Computed values

Crystal	Symmetry	System	Functional	Remark	Intrinsic resistivity at 300 K [micro-ohm cm]	expt.
shandite Ni3Sn2S2	-	-1.2% [0001] uniaxial strain	DFT-PBEsol	-	40.9	unstrained Ni3Sn2S2 (R-3m): resistivity 40 μΩ cm (polycrystal, 98% dense, 300 K, Linseis LSR3-800)
rocksalt tin monoarsenide	-	under 3 GPa	DFT-PBEsol	-	6.1	SnAs (Fm-3m) at ambient pressure: resistivity 50 μΩ cm (298 K)
HfIr3	Pm-3m	-	DFT-r2SCAN	-	10.8	-
A15 Zr3Sn	-	-	DFT-PBEsol	-	85.2	-
γ-titanium monoaluminide	-	1/1 SL	DFT-r2SCAN	-	17.1	TiAl (phase not stated): resistivity 48.5 μΩ cm (fused sample)
Li2BeSi	P63/mmc	-	DFT-PBEsol	-	19.3	-
stumpflite (PtSb)	-	-	DFT-PBEsol	-	17.0	-
antiperovskite Lu3InN	-	-	DFT-PBEsol	-	21.1	-
tetragonal titanium dihydride	-	-	DFT-r2SCAN	-	22.2	TiH2 (Fm-3m): resistivity 71 μΩ cm (polycrystal, 298 K, AC impedance at 10 Hz)
PdAu2Zn	P4/mmm	-	DFT-PBEsol	-	8.4	-
AuCu3-type YIn3	Pm-3m	under biaxial strain of +1.5% in the (001) plane	DFT-PBEsol	doubtful	13.3	unstrained YIn3 (Pm-3m): resistivity 8 μΩ cm (single crystal, 295 K, four-wire resistance)
fluorite-type PtGa2	Fm-3m	-	DFT-r2SCAN	-	10.8	resistivity 19.05 μΩ cm (single crystal, 293 K, four-probe)
face-centered tetragonal indium metal	-	+1% [100] uniaxial strain	DFT-PBEsol	-	7.7	unstrained In (face-centered tetragonal, I4/mmm): resistivity 8.37 μΩ cm (273 K)
La2GeSe	P4/mmm	-	DFT-PBEsol	-	30.2	-
TiRu3Al2	P-3m1	-	DFT-PBEsol	-	15.1	-
L12 Ni3Ge	Pm-3m	+2.4% uniaxial strain along [111]	DFT-PBEsol	doubtful	39.0	-
platinum	Fm-3m	-	DFT-PBEsol	-	8.3	resistivity 9.8 μΩ cm (fcc, 273 K)
ZrNiPt2	I4/mmm	-	DFT-PBEsol	-	14.7	-
YPt5P	P4/mmm	-	DFT-PBEsol	-	17.4	-
LuCo2Ge2	I4/mmm	-	DFT-PBEsol	-	17.4	-
AlB2-type scandium diboride	P6/mmm	[11-20], [1-100] shear strain component = +1.5%	DFT-r2SCAN	-	8.8	unstrained ScB2 (P6/mmm): resistivity 15 μΩ cm (295 K)
Ca2Pd2Zn	Immm	-	DFT-r2SCAN	-	9.1	-
barium metal-I	-	-	DFT-PBEsol	-	30.3	resistivity 34.3 μΩ cm (300 K, 99.5% purity)
IrCu	P-6m2	-	DFT-r2SCAN	-	23.0	-